Computed values

Formula	Symmetry	System	Theory	Result	measured
kagome metal CsTi3Bi5	-	-	HSEsol	cell length a 5.701 angstrom; cell parameter along the c axis 9.602 angstrom	-
Na2AgTl3S6	C2/m	+2.25% biaxial strain in the (001) plane	HSE06	cell length a 6.965 angstrom; lattice constant b 11.84 angstrom; cell parameter along the c axis 6.877 angstrom; crystal density 5.937 g/cc; avg. NN distance rNN 2.695 angstrom; minimum first-shell distance around Na 2.842 angstrom	-
C4H3N3	Pc	at 6 GPa	r²SCAN+D3(BJ)	cell length a 5.140 angstrom; lattice constant b 3.258 angstrom; cell parameter along the c axis 9.929 angstrom; crystal density 1.867 g/cc; avg. NN distance rNN 1.136 angstrom; minimum first-shell distance around C 1.073 angstrom	C4H3N3 (Pc): a = 5.723, b = 3.696, c = 10.244 Å (158 K, on the paper's own axes)
orthorhombic diarsenic pentoxide	-	-	rev-vdW-DF2	cell length a 4.683 angstrom; lattice constant b 8.502 angstrom; cell parameter along the c axis 8.761 angstrom	a = 4.626, b = 8.449, c = 8.646 Å (diffraction, on the paper's own axes)
Pd4Cu3Ga	Fmmm	-	PBEsol	cell length a 5.964 angstrom; lattice constant b 5.970 angstrom; cell parameter along the c axis 11.86 angstrom; crystal density 10.79 g/cc; avg. NN distance rNN 2.570 angstrom	-
Zr6VTe2	P-62m	substitutional bromine impurity at the tellurium site, 25% Br	r²SCAN	cell length a 7.785 angstrom; cell parameter along the c axis 3.673 angstrom; average distance from the dopant site to its 9 nearest neighbors 3.003 angstrom; relative change in mean atomic volume -1.290 %	-
boron subphosphide	R-3m	-	HSE06	cell length a 5.964 angstrom; cell parameter along the c axis 11.780 angstrom	a = 5.989, c = 11.859 Å (powder X-ray diffraction)
MnCo2Sn3	Cmmm	+1% biaxial strain in the (100) plane	r²SCAN	cell length a 5.500 angstrom; lattice constant b 8.937 angstrom; cell parameter along the c axis 4.406 angstrom; crystal density 8.112 g/cc; avg. NN distance rNN 2.641 angstrom; minimum first-shell distance around Sn 2.623 angstrom	-